DFT results

[DFT-r2SCAN] strontium copper arsenide SrCu2As2 (space group I4/mmm): average volume per atom = 19 A^3/atom
[r²SCAN+U+rVV10] MnCrSi2O6 (space group C2/c): average volume per atom = 11 A^3/atom
[DFT-r2SCAN] cerium iron silicide CeFe10Si2 (space group C2/m): average volume per atom = 13 A^3/atom
[DFT-PBE] MgH2P2O5 (space group C2): average volume per atom = 25 A^3/atom
[DFT-r2SCAN] thorium iron boride ThFe2B6 (space group Immm), no spin: average volume per atom = 9 A^3/atom
[DFT-r2SCAN] barium copper indium selenide BaCuInSe3 (space group Cmcm): average volume per atom = 25 A^3/atom
[AM05] titanium tantalum nitride TiTaN2 (space group P-3m1): average volume per atom = 10 A^3/atom
[DFT-HSE06] CsLuMo2O8 (space group P-3m1): average volume per atom = 22 A^3/atom
[DFT-r2SCAN] barium lead phosphide BaPb2P2 (space group R-3m): average volume per atom = 31 A^3/atom
[DFT-r2SCAN] lithium calcium aluminum arsenide LiCaAlAs2 (space group P3m1): average volume per atom = 21 A^3/atom
[DFT-PBEsol] w-BN (space group P63mc), at 7.5 GPa: average volume per atom = 6 A^3/atom; vs observed: BN (F-43m) at ambient pressure: volume = 5.91 Å³/atom (diffraction)
[DFT-PBEsol] Sr2CaNBi (space group P4/mmm): average volume per atom = 26 A^3/atom
[DFT-r2SCAN] L21 Co2FeSi: average volume per atom = 11 A^3/atom
[r²SCAN+rVV10] intermetallic CsSrBi (space group F-43m): average volume per atom = 51 A^3/atom
[DFT-r2SCAN] RbTl4Br5 (space group P3m1): average volume per atom = 41 A^3/atom
[DFT-r2SCAN] Er2MgNi2 (space group P4/mbm): average volume per atom = 19 A^3/atom